Computed values

| formula | space group | theory | remark | result | lab value |
|---|---|---|---|---|---|
| C14H17NO2S3 | P-1 | HSE06 hybrid DFT | - | calculated lowest direct bandgap 3.84 eV; calculated band gap including spin-orbit coupling 3.77 eV | - |
| K2DySbTe4 | P2/m, monoclinic | HSE06 hybrid DFT | 4f levels left out | calculated lowest direct bandgap 1.81 eV; calculated band gap including spin-orbit coupling 1.61 eV; calculated smallest direct gap including spin–orbit coupling (SOC) 1.63 eV | - |
| Y3CuO6 | P-1, triclinic | r2SCAN meta-GGA | - | calculated lowest direct bandgap 1.32 eV | - |
| Bi2MgNiO6 | P2_1/c, monoclinic | HSE06 hybrid DFT | - | calculated lowest direct bandgap 0.79 eV | - |
| α-YbH2 | - | r2SCAN meta-GGA | - | calculated lowest direct bandgap 0.42 eV; calculated band gap including spin-orbit coupling 0.15 eV | - |
| BaMoO4 | Pnma, orthorhombic | HSE06 hybrid DFT | - | calculated lowest direct bandgap 5.89 eV; calculated band gap including spin-orbit coupling 5.89 eV | BaMoO4 (scheelite, I41/a): optical gap 4.3 eV (powder, solid-state synthesis at 900 C, crystallite size 154 nm, UV-Vis absorption), optical gap 4.5 eV (powder, ball-milled 5 h at 500 rpm, crystallite size 24 nm, UV-Vis absorption) |
| LiMn4O8 | P2_12_12_1, orthorhombic | HSE06 hybrid DFT | - | calculated lowest direct bandgap 2.64 eV | - |
| Cs5RbPtTe2 | Amm2 | HSE06 hybrid DFT | - | calculated lowest direct bandgap 2.38 eV | - |
| InGaN2 | I-42d, tetragonal | HSE06 hybrid DFT | - | calculated lowest direct bandgap 1.50 eV; calculated band gap including spin-orbit coupling 1.50 eV | In0.5Ga0.5N (alloy, wurtzite, P63mc): band gap 1.75 eV (film, 295 K, optical absorption) |
| U(HPO3)2 | P-3m1, trigonal | HSE06 hybrid DFT | - | calculated lowest direct bandgap 3.46 eV | - |
| PdSiSeS2 | C2/m | HSE06 hybrid DFT | - | calculated lowest direct bandgap 2.42 eV; calculated band gap including spin-orbit coupling 2.20 eV | - |
| In4C4PH12ClF12 | R3m, rhombohedral | HSE06 hybrid DFT | - | calculated lowest direct bandgap 4.21 eV; calculated band gap including spin-orbit coupling 4.16 eV | - |
| BiAsO3 | P21/c | r²SCAN+D4 | - | calculated lowest direct bandgap 3.38 eV | - |
| SrBi2Ta2O9 | I4/mmm, tetragonal | GW (G₀W₀@r²SCAN) | - | calculated lowest direct bandgap 4.27 eV; Z(VBM) 0.75; renormalisation factor Z at the conduction-band minimum 0.83; calculated band gap including spin-orbit coupling 3.27 eV; calculated smallest direct gap including spin–orbit coupling (SOC) 3.75 eV | SrBi2Ta2O9 (Cmc21): band gap 3.94 eV (photoconductivity) |
| RbSb | P2_12_12_1, orthorhombic | r²SCAN+D3 | - | calculated lowest direct bandgap 0.86 eV | band gap 0.88 eV |
| LiBaNi2Al4O11 | R-3m, rhombohedral | r2SCAN meta-GGA | - | calculated lowest direct bandgap 0.05 eV | - |
| SrGa2Br4 | C2/m, monoclinic | HSE06 hybrid DFT | - | calculated lowest direct bandgap 3.30 eV; calculated band gap including spin-orbit coupling 3.08 eV | - |
| CsNiPdF6 | C2 | r²SCAN+U | - | calculated lowest direct bandgap 1.13 eV | - |
| Sr2ZnZrSe5 | Cmc2_1, orthorhombic | HSE06 hybrid DFT | - | calculated lowest direct bandgap 1.24 eV; calculated band gap including spin-orbit coupling 1.11 eV | - |
| clinopyroxene CaCoGe2O6 | - | HSE06 hybrid DFT | - | calculated lowest direct bandgap 3.39 eV | - |
| CsFeI3 | C2/c, monoclinic | HSE06 hybrid DFT | - | calculated lowest direct bandgap 3.46 eV; calculated band gap including spin-orbit coupling 3.16 eV | - |
| K2Sb2Se3S | P1, triclinic | r²SCAN+rVV10 | - | calculated lowest direct bandgap 1.52 eV; calculated band gap including spin-orbit coupling 1.37 eV | - |
| Nd3WO6(BO3) | P63 | HSE06 hybrid DFT | 4f levels left out | calculated lowest direct bandgap 4.92 eV; calculated band gap including spin-orbit coupling 4.83 eV; calculated smallest direct gap including spin–orbit coupling (SOC) 4.85 eV | - |
| SrP3 | C2/m, monoclinic | r2SCAN meta-GGA | - | calculated lowest direct bandgap 0.58 eV | - |
| BaCaHgP2 | Cmc2_1, orthorhombic | HSE06 hybrid DFT | - | calculated lowest direct bandgap 1.18 eV; calculated band gap including spin-orbit coupling 1.18 eV; calculated smallest direct gap including spin–orbit coupling (SOC) 1.18 eV | - |
| BaAs | P-6m2 | HSE06 hybrid DFT | - | calculated lowest direct bandgap 1.44 eV; calculated band gap including spin-orbit coupling 0.88 eV | - |
| RbLu(SeO4)2 | C2/m | HSE06 hybrid DFT | - | calculated lowest direct bandgap 6.10 eV; calculated band gap including spin-orbit coupling 5.99 eV | - |
| CaZnPBr | R-3m | HSE06 hybrid DFT | - | calculated lowest direct bandgap 2.20 eV; calculated band gap including spin-orbit coupling 2.13 eV | - |
| Tm2YbSe4 | Pnma, orthorhombic | HSE06 hybrid DFT | 4f levels left out | calculated lowest direct bandgap 1.04 eV | - |
| Na2MnSiO4 | Pc, monoclinic | HSE06 hybrid DFT | - | calculated lowest direct bandgap 4.00 eV | - |
| K2MgFe(CN)6 | P2_1/c, monoclinic | HSE06 hybrid DFT | - | calculated lowest direct bandgap 6.09 eV | - |
| RaTe2O6 | Cmcm, orthorhombic | r2SCAN meta-GGA | - | calculated lowest direct bandgap 2.92 eV; calculated band gap including spin-orbit coupling 2.51 eV | - |